Calculated properties

Task: estimate the r2SCAN result for Sn at infinite dilution in Rh2Al5 (P63/mmc) (remark: it replaces Al; with a chemical potential of -0.3 eV for the replaced atom).
Answer: heat of solution from its element 0.90 eV

Q: What does r2SCAN give for V2MoCr (R-3m)?
A: The quadrupole coupling size (Mo) is 1.41 MHz, the highest NQR line (Mo) is 0.423 MHz, the field gradient Vzz (Cr) is 0.21 ×10²¹ V/m², the field gradient's asymmetry (Cr) is 0.00, the quadrupole coupling size (Cr) is 0.746 MHz and the highest NQR line (Cr) is 0.373 MHz.

Q: What does r2SCAN+rVV10 give for C18H14FNO4 (P21)?
A: The electron mass (along b) is 3.4 m_e and the electron mass (along a) is 3.5 m_e.

Task: estimate the r2SCAN result for Hf4CoGe (I422).
Answer: states at the Fermi level 0.69 per eV per atom

Task: estimate the r2SCAN result for Sc6Bi5Te (C2/m).
Answer: bulk modulus 64 GPa

Q: What does r2SCAN+rVV10 give for InSnSe (I4/mmm)?
A: The interband ε2 (3 eV) is 14 and the interband ε2 (5 eV) is 5.6.

Task: estimate the PBEsol result for Cs2N3I (P4/mbm).
Answer: lowest optical phonon at the zone centre (negative if imaginary) 42.18 cm⁻¹, mean electronic relative permittivity 3.091, long-wavelength refractive index (mean over directions) 1.758 and birefringence (extraordinary less ordinary index) -0.122

When Bi2Te3 (R-3m) is measured, the C11 is 68.47 GPa (single crystal, 300 K), the C12 is 21.77 GPa (single crystal, 300 K), the C13 is 27 GPa (280 K, ultrasound), the C33 is 47.68 GPa (single crystal, 300 K), the C44 is 27.38 GPa (single crystal, 300 K, sound velocity) and the C66 is 23.35 GPa (single crystal, 300 K, sound velocity).
Task: estimate the revPBE result for rhombohedral Bi2Te3 (R-3m) (remark: it relaxed far from the starting structure; from a calculation that gave no moduli).
Answer: elastic constant C11 36.5 GPa, elastic constant C12 8.3 GPa, elastic constant C13 -0.1 GPa, elastic constant C33 0.1 GPa, elastic constant C44 0.0 GPa and elastic constant C66 14.1 GPa

Q: What does PBEsol give for Zn2GaGe (Pmma)?
A: The density of states within about 0.2 eV of the Fermi level is 0.334 states/eV per atom.

Task: estimate the r2SCAN result for Ti3NbIr2 (Cmmm).
Answer: electron-phonon coupling constant λ 0.368 and electrons' mean free path at 300 K 11.07 nm

Task: estimate the r2SCAN result for SrSc(PO4)2 (C2/m).
Answer: formation energy -2.86 eV per atom

Q: What does r2SCAN+rVV10 with HSE06 band edges give for rhombohedral antimony(III) iodide (R-3)?
A: The p type limit above valence band is 0.30 eV and the n type limit below conduction band is 1.06 eV.

Q: What does r2SCAN+rVV10 give for CrSnTe3 (P21/m)?
A: The band centre from the Fermi level (filled shells, Te 5s) is -11.06 eV, the electrons per atom (filled shells, Te 5p) is 4.3 and the band centre from the Fermi level (filled shells, Te 5p) is -2.56 eV.

Q: What does r2SCAN+rVV10 with HSE06 band edges give for a sulfur-on-tin antisite (S(Sn)) in ZrSnS3 (Pnma) (remark: further charges may be stable)?
A: The zero phonon line (electron capture at charge +2) is 1.12 eV, the relaxation energy (electron capture at charge +2) is 0.67 eV, the mean phonon energy (electron capture at charge +2) is 21 meV and the classical barrier to nonradiative capture (electron capture at charge +2) is 0.07 eV.

Q: What does r2SCAN+rVV10 give for Li3Ce3HfSe8 (R-3m)?
A: The magnetic moment is 0.20 μB per atom.

Task: estimate the r2SCAN result for Ti2V3Si4 (P21/c).
Answer: mean interband ε2 from 800 to 2500 nm 40

Task: estimate the r2SCAN result for MgZn4O5 (I4/m).
Answer: hole mass in the lightest direction 0.70 mₑ, hole mass in the heaviest direction 2.22 mₑ, distance from the holes' edge to the other spin's 0.00 eV and holes' distance to the next band at their edge 0.22 eV

Q: What does r2SCAN+rVV10 give for Zr4O5N2 (I4cm)?
A: The magnetic moment is 0.00 μB per atom.

Task: estimate the r2SCAN and HSE06 result for CaCuAs2O7 (P21/c).
Answer: electronic permittivity 3.15, ionic permittivity 4.98, refractive index 1.78, birefringence 0.076, reflectance below the gap 0.078 and electronic polarisability 14.1 Å³ per formula unit

Q: What does r2SCAN give for CuMg2(AsO4)2 (P-1)?
A: The elastic constant (C44) is 52.3 GPa, the elastic constant (C55) is 36.7 GPa, the elastic constant (C66) is 57.5 GPa, the elastic constant (C14) is -12.4 GPa, the elastic constant (C15) is 29.3 GPa and the elastic constant (C16) is -2.9 GPa.

Task: estimate the r2SCAN result for ordered TaW2.5Mo2.5 (C2/m).
Answer: mean Bader charge (Ta) 0.72 e, mean Bader charge (W) -0.29 e and mean Bader charge (Mo) 0.00 e

Q: What does r2SCAN give for Ru2O3F3 (R-3)?
A: The elastic constant (C15) is 0.0 GPa.

Task: estimate the r2SCAN+rVV10 result for K3Er2BiTe6 (C2/m).
Answer: electron mass (at 9° from the normal to the ab plane) 0.69 m_e, electron mass (at 9° from a) 1.2 m_e and electron mass (along b) 1.4 m_e

Task: estimate the r2SCAN+rVV10 result for Be2GeSiN4 (I-4) (remark: no self-trapped carrier was found).
Answer: hole self-trapping energy 0.00 eV